Calculated properties

In the lab, CsCoO2 (Cmce) shows a Néel temperature of 423.7 K (by muon-spin relaxation). r2SCAN+U fit to orders, Monte Carlo gives CsCoO2 (Pnma) (transition: Néel) a Néel temperature from energy mapping of 783 K.